First-principles data

[r2SCAN] SnIn2Ni4Sb in Pm, #6: calculated band gap = 0.00 eV
[HSE06] RbFr2SbBr6 in Fm-3m, #225: calculated band gap = 3.57 eV
[HSE06] Ag4RbBr7 in Immm, #71: calculated band gap = 0.00 eV
[r2SCAN] BaPtNiAl5 in Imm2: calculated band gap = 0.00 eV
[HSE06] KFeSe2O8 in C2/m, #12: calculated band gap = 3.85 eV
[MS2] ZrMgSi2O7 in C2, #5: calculated band gap = 4.94 eV
[N12-SX] Cu3Ti in P4/mmm, #123: calculated band gap = 0.00 eV
[LDA] InAuMg2 in Fm-3m, #225: calculated band gap = 0.00 eV
[HSE06] MnAgIO6 in P312, #149: calculated band gap = 1.94 eV
[PBEsol+DMFT] Fe2HfGe in Fm-3m, #225: calculated band gap = 0.00 eV
[r2SCAN] CuSe2 in Pnnm: calculated band gap = 0.00 eV; vs experimental value: CuSe2 (Pa-3): band gap 0 eV (a metal, no gap)
[HSE06] Sc2ZrAlC in P4/mmm: calculated band gap = 0.00 eV
[HSE06] Sc3AsS2 in P-3m1, #164: calculated band gap = 0.00 eV
[HSE06] MoSr3N4 in Pbca, #61: calculated band gap = 3.26 eV
[optB88-vdW] C12H4I4Te2S4 in P-1, #2: calculated band gap = 0.51 eV
[r2SCAN] Co3Ir2 in C2/m: calculated band gap = 0.00 eV